{"formula": "trigonal Au2Ni7", "sg": "P-31m, trigonal", "xc": "r²SCAN", "reflectivity (450 nm) [%]": 62, "reflectivity (550 nm) [%]": 68, "reflectivity (633 nm) [%]": 71, "reflectivity (650 nm) [%]": 72}
{"formula": "tetragonal AlFe2Mn", "sg": "P4mm, tetragonal", "xc": "r²SCAN", "magnetic moment [μB/atom]": 2.07, "experiment": "AlFe2Mn (Fm-3m): saturation moment per atom 0.395 μB (magnetization)"}
{"formula": "orthorhombic ordered Hg0.25Zn0.75Te", "sg": "Pmn21, orthorhombic", "case": "F dopant on a Te site (F_{Te}), site 2a: 0 0.82 0.86", "xc": "r2SCAN+rVV10 with HSE06 band edges", "remark": "further charges may be stable", "transition level (-/+) above Ev [eV]": 0.62, "transition level (-/+) below Ec [eV]": 1.02}
{"formula": "AgCuAl2Se2Te2", "sg": "C2", "xc": "mBJ", "remark": "doubtful", "hole eff. mass (directional harmonic avg.) [m0]": 0.582}
{"formula": "tetragonal Mg8Pd4Y", "sg": "I4/mmm, tetragonal", "xc": "r²SCAN", "cell volume per atom [Å3/atom]": 18.9}
{"formula": "monoclinic Cl8Fe2Na", "sg": "C2/m, monoclinic", "xc": "r2SCAN+U+rVV10", "calculated band-gap energy [eV]": 0.81}
{"formula": "orthorhombic CuPu2RbS4", "sg": "Cmcm, orthorhombic", "xc": "r²SCAN", "abs(CQ) for Cu [MHz]": 10.4, "highest Cu NQR frequency [MHz]": 5.52}
{"formula": "monoclinic Bi3InSe8Sn2", "sg": "C2/m, monoclinic", "case": "antisite Bi on the In sublattice (Bi_{In}), Δμ at the growth limit of lowest defect ΔHf", "xc": "r2SCAN+rVV10 with HSE06 band edges", "remark": "further charges may be stable", "formation energy with the Fermi level at midgap [eV]": 0.09}
{"formula": "Cu3WO6", "sg": "Pa-3", "xc": "r²SCAN", "cell volume per atom [Å3/atom]": 11.7, "experiment": "volume 11.75 Å³/atom (diffraction)"}
{"formula": "KRa2ReO6", "sg": "P21/c", "xc": "r²SCAN", "energy above the ground-state hull [meV atom⁻¹]": 0.0, "cohesion energy [eV atom⁻¹]": 5.26, "ρ [g/cm3]": 7.66, "E_form (SOC) [eV atom⁻¹]": -2.415}
{"formula": "hexagonal Hf2Mn3Nb", "sg": "P63/mmc, hexagonal", "xc": "r²SCAN", "highest magnetic moment on any atom [μB]": 2.96, "μ_0M_s [T]": 0.00, "absolute spin polarisation at the Fermi level [%]": 0.00, "lowest energy among non-FM spin configurations, referenced to FM [meV per magnetic atom]": -30}
{"formula": "monoclinic GeKSe4Y", "sg": "P21, monoclinic", "xc": "r2SCAN+rVV10 shifted to the HSE06 gap", "refractive index along c* at a wavelength of 589 nm": 2.44, "nb(589 nm)": 2.61, "na(589 nm)": 2.64}